Simulation summary

formula & space group & case & functional & remark & result & measured \\
\hline
cubic ZnV₂N₄ (zinc vanadium nitride) & Fd3̄m & - & GGA-PBEsol & - & lowest optical phonon frequency at Γ (imaginary shown as negative) -366.0 1/cm & - \\
PtMn & P4/mmm & +2.25% biaxial strain in the (110) plane & LDA (VWN) & - & electronic DOS in a window of about ±0.4 eV centered on the Fermi energy 0.625 states/eV per atom; largest single-site spin moment (m_max) 3.598 μ_B & unstrained PtMn (P4/mmm): ordered moment 4.3 μB (for Mn, atomically ordered) \\
triclinic AlO₄P & P1̄ & - & r2SCAN, harmonic & - & lowest zone-centre optical mode frequency calculated with r2SCAN (negative if imaginary) 146 1/cm; r2SCAN frequency of the highest-lying Γ phonon before the LO-TO correction 1198 1/cm; r2SCAN frequency of the softest cell-doubling mode (imaginary shown as negative) 49 1/cm; r²SCAN minimum phonon frequency (negative if imaginary, otherwise set to 0) 0 1/cm; highest phonon frequency calculated with r2SCAN 1306 1/cm; average phonon frequency (r2SCAN) 558 1/cm & - \\
trigonal SnPb₅Te₆ (tin lead telluride) & P3̄1m & - & GGA-PBEsol & - & lowest optical phonon frequency at Γ (imaginary shown as negative) 26.33 1/cm & - \\
hexagonal Nb₂Co₁₂P₇ (niobium cobalt phosphide) & P6̄ & neutral cobalt on the phosphorus site (next to 9 Co), 42-atom host supercell, chemical potentials taken from the elemental phases & MACE-MPA-0 (machine-learned potential) & - & formation enthalpy 2.81 eV & - \\
HfTi5Pt6 & Cmmm & - & r2SCAN meta-GGA & - & mean atomic volume 15.8 Å³/atom & - \\
monoclinic intermetallic ScAg₈In₂ & C2/m & - & r2SCAN meta-GGA & - & unscreened intraband plasma energy 4.60 eV; minimum principal-axis bare plasma energy ħω_p,min 3.96 eV; first (lowest) plasmon energy 9.10 eV; −Re(ε)/Im(ε) at a wavelength of 633 nm 0.64; solar-weighted absorptance of an optically thick sample 28 %; visible light transmission (VLT) through a 10 nm film 20 % & - \\
monoclinic GeS₃Sn & P2₁/c & sulfur on the tin site & r2SCAN+rVV10 with HSE06 band edges & further charges may be stable & double donor level (+2/+1) above Ev 0.12 eV; double donor level (+2/+1) below Ec 2.05 eV; donor level (+1/0) above Ev 0.15 eV; donor level (+1/0) below Ec 2.01 eV & - \\
orthorhombic BaO₃Si & - & nitrogen incorporated on the oxygen sublattice, 4a site at (0.18, 0.28, 0.54) & r2SCAN with HSE06 band edges & - & donor level (+1/0) below Ec 5.60 eV; acceptor level (0/−1) above Ev 2.35 eV; acceptor level (0/−1) below Ec 4.02 eV & - \\
rhombohedral CsRbGa₂Cl₈ (cesium rubidium gallium chloride) & R3̄ & - & r2SCAN+rVV10 & - & in-plane (ab) electron effective mass 0.56 m_e; electron effective mass along c 0.71 m_e & - \\
Ba2YTaO6 & I4/m & Ba vacancy, in the growth that favours it most & r2SCAN with HSE06 band edges & further charges may be stable & defect formation energy at the valence band maximum (q = +2) 3.02 eV; defect formation energy at the valence band maximum (q = 0) 3.94 eV; defect formation energy at the valence band maximum (q = -1) 4.29 eV; defect formation energy at the valence band maximum (q = -2) 5.20 eV & - \\
MnTe(101̄2) covered by CaS(100) & - & - & r2SCAN+rVV10 with HSE06 band edges & - & barrier height for holes going from CaS to MnTe -1.88 eV; barrier height for electrons going from MnTe to CaS 0.455 eV & - \\
rhombohedral VMn₃Se₆ (vanadium manganese selenide) & R3̄ & biaxial ε∥ = +1.6%, (0001) plane & OFR2 & - & net magnetic moment μ 1.40 Bohr magnetons per atom & - \\
Al(110) contact on Ca₃GeO(121) & - & - & r2SCAN+rVV10 with HSE06 band edges & this method failed a lab check: a barrier's change between two metals on one substrate & n-type SBH 0.84 eV; p-type SBH -0.23 eV & - \\
tetragonal Tl₃InSe₄ (thallium indium selenide) & I4̄2m & temperature: 600, bands: hse06, carriers: electrons, doping: 19 & perturbation theory (r2SCAN) & - & electronic dielectric constant supplied to AMSET 9.5 & - \\
monoclinic GePt₄Si₃ & Pm & - & r2SCAN meta-GGA & - & ⟨ε2^inter⟩ (800–2500 nm) 17 & - \\
Rb2BaCdP2 & Pmc21 & - & r2SCAN+rVV10 & - & hole effective mass along the a axis 0.32 m_e; hole eff. mass (c direction) 0.85 m_e; b-axis hole mass mh,b 7.9 m_e & - \\
CsCl-type IrY & - & - & revPBE & - & ΔHf -0.78 eV atom⁻¹ & formation enthalpy -132 kJ/mol (powder, direct synthesis calorimetry at 1473 K) \\
rhombohedral intermetallic CaPdCu₂Ga₄ & R3̄m & - & r2SCAN meta-GGA & - & reflectivity for light of wavelength 450 nm 46 %; reflectivity for light of wavelength 550 nm 54 %; reflectivity for light of wavelength 633 nm 64 %; reflectivity for light of wavelength 650 nm 65 % & - \\
V3SnN & Pm-3m & - & HSE12s & - & lowest optical phonon frequency at Γ (imaginary shown as negative) 152.7 1/cm & - \\
orthorhombic Co₂C (cobalt carbide) & Pnnm & - & r2SCAN-L & doubtful: the average over energy may be far from the value at the Fermi level itself, and can even change the other way & electronic DOS in a window of about ±0.2 eV centered on the Fermi energy 0.947 states/eV per atom & - \\
tetragonal intermetallic SrCu₄Sn₂ & I4/mcm & p-type carriers & r2SCAN with spin–orbit coupling & The undoped crystal's own electrons and holes change the coefficient by 10 μV/K or more up to 10²¹ per cm³ at 300 K, up to 10²¹ at 600 K and up to 10²¹ at 900 K, and the second set's often at heavier doping and lower temperature too. Those values, of which some even have their sign reversed, hang on the overlap, and on giving electrons and holes the same relaxation time. r2SCAN can close a real gap & S (300 K, doping 1e+18 cm⁻³) -1 μV/K; S (300 K, doping 1e+19 cm⁻³) -1 μV/K; S (300 K, doping 1e+20 cm⁻³) -2 μV/K; S (300 K, doping 1e+21 cm⁻³) -4 μV/K & - \\
orthorhombic GeSe₄Sr₂ & Ama2 & p-type carriers & r2SCAN with spin–orbit coupling & - & maximum S²σ/τ at 300 K 11 ×10¹⁰ W/(m K² s); maximum S²σ/τ at 600 K 18 ×10¹⁰ W/(m K² s); maximum S²σ/τ at 900 K 20 ×10¹⁰ W/(m K² s) & - \\
orthorhombic As₂BIn₂Sb & Imm2 & uniaxial strain ∥ [100]: +0.5% & mBEEF & - & electronic DOS in a window of about ±0.2 eV centered on the Fermi energy 0.092 states/eV per atom & - \\
tetragonal intermetallic Sc₂NiAg & P4/mmm & - & GGA-PBEsol & without LO-TO splitting & ω_max(Γ) 257 1/cm & - \\
In5AlN3P3 & P3m1 & +5.4% shear strain between [0001] and [1-100] & PET-OMat-S (machine-learned potential) & - & E_strained − E_unstrained 5.517 meV atom⁻¹; shear stress component 1.633 GPa & - \\
monoclinic As₂In₅Sb₃ & C2 & - & HSE06 hybrid DFT & - & ΔHf -0.27 eV atom⁻¹ & - \\
tetragonal intermetallic Ti₅Rh & P4/mmm & - & r2SCAN meta-GGA & - & ΔHf -0.28 eV atom⁻¹ & - \\
Ca2Zn5Ge & Cmcm & - & r2SCAN meta-GGA & - & ΔHf -0.37 eV atom⁻¹ & - \\
tetragonal intermetallic BaIn₂Ga₂ & I4/mmm & - & r2SCAN meta-GGA & - & unscreened intraband plasma energy 5.10 eV; minimum principal-axis bare plasma energy ħω_p,min 3.67 eV; first (lowest) plasmon energy 10.85 eV; −Re(ε)/Im(ε) at a wavelength of 633 nm 0.13; solar-weighted absorptance of an optically thick sample 37 %; visible light transmission (VLT) through a 10 nm film 21 % & - \\
orthorhombic C₂LaNaO₆ & Pmc2₁ & - & r2SCAN meta-GGA & - & ω_max 1560 1/cm; frequency of the highest longitudinal optical (LO) mode at the Γ point 1560 1/cm; ⟨ωph⟩ 532 1/cm; Debye temperature ΘD based on the mean phonon frequency ⟨ω⟩ 1021 K; largest gap in the vibrational density of states (VDOS) 327 1/cm; E_ZPE 99.0 meV atom⁻¹ & - \\
Au3Sn2Bi3 & Cmcm & - & r2SCAN+rVV10 & - & N(EF) with SOC 0.37 per eV per atom & - \\